MoMn3S8 (No. 166) by TM → net magnetization 0.8 Bohr magnetons per atom
AlTi3C4 (No. 221) by r²SCAN → net magnetization 0.0 Bohr magnetons per atom
PtPu (No. 63) by r²SCAN → net magnetization 0.0 Bohr magnetons per atom; vs observed: saturation moment per atom 0.11 μB (magnetisation)
TiNb14Pt (Cmmm) by r²SCAN → net magnetization 0.1 Bohr magnetons per atom
SnIn2Br6 (No. 14) by r2SCAN+rVV10 → net magnetization 0.0 Bohr magnetons per atom
ZnGe5As2 (P-4m2) by r2SCANh → net magnetization 0.0 Bohr magnetons per atom
Pa3LiRb3S8 (No. 166) by r2SCAN+rVV10 → net magnetization 0.2 Bohr magnetons per atom
In5CrCa (No. 123) by r²SCAN → net magnetization 0.5 Bohr magnetons per atom
GaSi2Sb (No. 122) by r2SCAN+rVV10 → net magnetization 0.0 Bohr magnetons per atom
Fe2K3Br8 (No. 2) by r2SCAN+U+rVV10 → net magnetization 0.0 Bohr magnetons per atom
Mg2In2S5 (P-3m1) by r2SCAN+rVV10 → net magnetization 0.0 Bohr magnetons per atom
La4ON2 (R-3m) by vdW-DF3-opt2 → net magnetization 0.0 Bohr magnetons per atom
ScFeAl (Imma) by r²SCAN → net magnetization 0.5 Bohr magnetons per atom
Al4Ir5Fe (No. 123) by r²SCAN → net magnetization 0.4 Bohr magnetons per atom
Zn8Ni4Mg (No. 139) by r²SCAN → net magnetization 0.0 Bohr magnetons per atom
InFeMg3N4 (No. 7) by r²SCAN → net magnetization 0.0 Bohr magnetons per atom
Sn3Ca5H (No. 140) by r²SCAN → net magnetization 0.1 Bohr magnetons per atom
SnRu2Ce2 (No. 65) by r²SCAN → net magnetization 0.0 Bohr magnetons per atom
Cu3Ni5W (No. 25) by r²SCAN → net magnetization 0.0 Bohr magnetons per atom
GaCo2Fe8 (No. 12) by r²SCAN → net magnetization 2.3 Bohr magnetons per atom
PuCuCs2I6 (No. 12) by r2SCAN+rVV10 → net magnetization 0.0 Bohr magnetons per atom
molybdenum(V) fluoride (MoF5) (No. 12) by r2SCAN+U+rVV10 → net magnetization 0.0 Bohr magnetons per atom
Ti2ScSe4 (No. 12) by r²SCAN → net magnetization 0.0 Bohr magnetons per atom
Nb2PbF11 (No. 72) by r²SCAN → net magnetization 0.1 Bohr magnetons per atom